Calculated properties

Calculations on CoFe2Sc2O7 (P6_3mc, hexagonal) with r2SCAN+U yield a computed energy gap of 1.42 eV.
With hybrid DFT (HSE06), we obtain for Ba2VO3(PO4) (Cm) a computed energy gap of 4.93 eV.
With hybrid DFT (HSE06), we obtain for Mg2SiTe4 (I-4, tetragonal) a computed energy gap of 2.21 eV.
In experiments on SiAs (C2/m), the band gap is 1.45 eV (powder, diffuse reflectance). With hybrid DFT (HSE06), we obtain for SiAs (P-3m1, trigonal) a computed energy gap of 1.05 eV.
Calculations on TiV2Ru (F-43m) (at 9 GPa) with GW (G0W0@PBEsol) yield a computed energy gap of 0.00 eV.
With r2SCAN+rVV10, we obtain for K2Si2S5 (C2/c, monoclinic) a computed energy gap of 3.66 eV.
Calculations on Sc2ZrIn (P4/mmm) with hybrid DFT (HSE06) yield a computed energy gap of 0.00 eV.
With DFT (r2SCAN), we obtain for La2RhCu3 (Pmm2, orthorhombic) a computed energy gap of 0.00 eV.
Calculations on CuAg3Cd2Ge2S2Te6 (P1) (at 2 GPa) with hybrid DFT (HSE06) yield a computed energy gap of 0.83 eV.
With hybrid DFT (HSE06), we obtain for BaPdSe2 (Cmcm) a computed energy gap of 1.15 eV.
Calculations on Pb2In3PaTe6 (C2/m, monoclinic) with hybrid DFT (HSE06) yield a computed energy gap of 0.93 eV.
Calculations on KTlSb2O4 (C2) with DFT (r2SCAN) yield a computed energy gap of 2.17 eV.
With DFT (PBEsol), we obtain for K2AuLiTe2 (C2/m, monoclinic) a computed energy gap of 1.50 eV.
Calculations on Sr2CN2BrI (Cm, monoclinic) with DFT (PBEsol) yield a computed energy gap of 3.93 eV.
Calculations on MoBr3 (Pmmn) with DFT (LDA) yield a computed energy gap of 0.46 eV.
Calculations on ordered Ba0.5Sr1.5Ge (Pmc2_1, orthorhombic) with hybrid DFT (HSE06) yield a computed energy gap of 0.52 eV.
With hybrid DFT (HSE06), we obtain for Tl2SbOF5 (I4mm, tetragonal) a computed energy gap of 4.24 eV.
Measurements on unstrained Y3GaO6 (Cmc21) find a band gap of 5.49 eV (powder, UV-visible absorption). With hybrid DFT (HSE06), we obtain for Y3GaO6 (Cmc21) (+1.6% uniaxial strain along [100]) a computed energy gap of 5.36 eV.
Calculations on BCl3 (P6_3/m, hexagonal) with hybrid DFT (HSE06) yield a computed energy gap of 5.92 eV.
Calculations on TcBr4 (P2/c, monoclinic) with hybrid DFT (HSE06) yield a computed energy gap of 2.22 eV.
In the lab, RuAl2 (Fddd) shows a band gap of 0.3 eV (polycrystal, 95% dense, Arrhenius fit of resistivity above 500 K). With hybrid DFT (HSE06), we obtain for RuAl2 (Pnma) a computed energy gap of 0.00 eV.
With r2SCAN+rVV10, we obtain for C16H12N2O3 (P-1, triclinic) a computed energy gap of 2.43 eV.
With hybrid DFT (HSE06), we obtain for In3Al2N2P3 (R3m, rhombohedral) (under biaxial strain of -3% in the (0001) plane) a computed energy gap of 0.00 eV.
Calculations on AgCdAsO4 (Fdd2) with hybrid DFT (HSE06) yield a computed energy gap of 2.13 eV.
With r2SCAN+rVV10, we obtain for Rb2GeTeSe2 (C2/m, monoclinic) a computed energy gap of 1.36 eV.
In experiments on unstrained InPO4 (orthorhombic, Cmcm), the band gap is 4.5 eV. Calculations on InPO4 (I-4, tetragonal) (keeping the GaPO4 lattice) with B1WC yield a computed energy gap of 5.16 eV.
With HSEsol, we obtain for Li2ThTe3 (C2/m) a computed energy gap of 1.75 eV.
With DFT (r2SCAN), we obtain for AgIn (P-1) a computed energy gap of 0.00 eV.
Calculations on Y2Rh2Si3 (Cmcm, orthorhombic) with hybrid DFT (HSE06) yield a computed energy gap of 0.00 eV.
With hybrid DFT (HSE06), we obtain for CaCu3Ru4O12 (Im-3, cubic) a computed energy gap of 0.37 eV.
With hybrid DFT (HSE06), we obtain for Rb3CuTe2 (R-3c, rhombohedral) a computed energy gap of 2.80 eV.
With evGW0@r2SCAN, we obtain for ordered Sr0.5Ca0.5AlSiO4F (C2, monoclinic) a computed energy gap of 8.39 eV.